Task: estimate the PET-MAD-S 1.6 (machine-learned potential) result for cubic K2SiF6 (space group Fm-3m).
Answer: atomic volume 14.5 Å^3/atom
Experiment gives it a volume of 14.99 Å³/atom (diffraction).

Q: What does r²SCAN-L give for Nb$_4$N$_3$ (space group Cmmm)?
A: The atomic volume is 12.0 Å^3/atom.

Q: What does MACE-MPA-0 (machine-learned potential) give for SiCN2 (space group Pmn21) (+1% biaxial strain in the (001) plane)?
A: The atomic volume is 9.6 Å^3/atom.

Task: estimate the LDA result for FeCo5Cd2 (space group I4/mmm).
Answer: atomic volume 12.1 Å^3/atom

Q: What does MACE-MPA-0 (machine-learned potential) give for Sn$_2$CoLi$_4$S$_7$ (space group C2)?
A: The atomic volume is 21.8 Å^3/atom.

Q: What does r2SCAN give for PdNi$_2$Si$_4$ (space group R$\bar{3}$m)?
A: The atomic volume is 13.6 Å^3/atom.

Q: What does MACE-MPA-0 (machine-learned potential) give for CoPdNi$_6$ (space group P4/mmm)?
A: The atomic volume is 11.6 Å^3/atom.

Task: estimate the r²SCAN+rVV10 result for Tl$_2$CsSeF (space group P2$_1$/m).
Answer: atomic volume 31.0 Å^3/atom

Task: estimate the PBEsol result for TaCrN (space group P31m).
Answer: atomic volume 11.3 Å^3/atom

Q: What does LDA give for Hf2CoAl3 (space group Cmmm)?
A: The atomic volume is 15.8 Å^3/atom.

Task: estimate the r2SCAN result for CrScLa$_2$S$_6$ (space group P2$_1$/c).
Answer: atomic volume 21.6 Å^3/atom

Task: estimate the PET-OMat-S (machine-learned potential) result for Ni$_2$Rh$_4$WTa (space group Cm) (superlattice period 2 + 2).
Answer: atomic volume 13.8 Å^3/atom

Task: estimate the HISS result for Co$_2$RuFeSc$_8$ (space group P422) (superlattice period 1 + 1).
Answer: atomic volume 18.9 Å^3/atom

Task: estimate the B3LYP result for 1T-TiS2 (space group P-3m1) (remark: it relaxed far from the starting structure).
Answer: atomic volume 35.9 Å^3/atom
As measured, it has a volume of 19.14 Å³/atom (diffraction).

Task: estimate the PBEsol result for Cr$_2$Sr$_3$C$_8$ (space group R$\bar{3}$m).
Answer: atomic volume 14.2 Å^3/atom

Task: estimate the r2SCAN result for Cu$_2$Rh$_5$La$_2$Sb (space group P4/mbm).
Answer: atomic volume 17.3 Å^3/atom

Q: What does r2SCAN give for AgPdSnSe4 (space group Imma)?
A: The atomic volume is 24.0 Å^3/atom.

Task: estimate the r2SCAN result for Remeika phase Sn$_{13}$Rh$_4$Pr$_3$.
Answer: atomic volume 23.3 Å^3/atom
When Sn13Rh4Pr3 (Pm-3n) is measured, the volume is 22.80 Å³/atom (diffraction).

Q: What does r2SCAN give for Ru$_2$Ca (space group Cmcm)?
A: The atomic volume is 17.6 Å^3/atom.

Q: What does r2SCAN give for ullmannite-type BiIrS?
A: The atomic volume is 19.7 Å^3/atom.

Q: What does HSE06 give for SrCaSn2Te2S2 (space group P2/m)?
A: The atomic volume is 30.1 Å^3/atom.

Q: What does r²SCAN+rVV10 give for Na3Ce3ThS8 (space group R-3m)?
A: The atomic volume is 26.2 Å^3/atom.

Task: estimate the PBEsol result for Ba$_3$SeTe$_2$ (space group P$\bar{3}$m1).
Answer: atomic volume 39.5 Å^3/atom

Task: estimate the r2SCAN result for CaB2O4 (space group Pbcn).
Answer: atomic volume 11.0 Å^3/atom
Measurements on it find a volume of 10.98 Å³/atom (diffraction).

Task: estimate the r²SCAN+rVV10 result for MnScSn2Te5 (space group Cmc21).
Answer: atomic volume 31.2 Å^3/atom

Task: estimate the r2SCAN result for Zr4BN3 (space group Pm-3m).
Answer: atomic volume 12.6 Å^3/atom

Task: estimate the r2SCAN result for Zn$_4$Cu$_2$Y$_3$ (space group C2/m).
Answer: atomic volume 19.4 Å^3/atom

Task: estimate the r2SCAN result for AlGaZnSeS$_2$Te (space group P1).
Answer: atomic volume 24.3 Å^3/atom

Task: estimate the r²SCAN+rVV10 result for C8H5F3N2 (space group P32).
Answer: atomic volume 10.2 Å^3/atom

Q: What does r2SCAN give for Li4NdHo3Se8 (space group R-3m)?
A: The atomic volume is 23.4 Å^3/atom.

Task: estimate the r2SCAN result for Ca$_4$Cs$_4$SbPAs$_2$ (space group I4mm).
Answer: atomic volume 38.4 Å^3/atom

Q: What does r2SCAN give for BeLi (space group Fd$\bar{3}$m)?
A: The atomic volume is 11.1 Å^3/atom.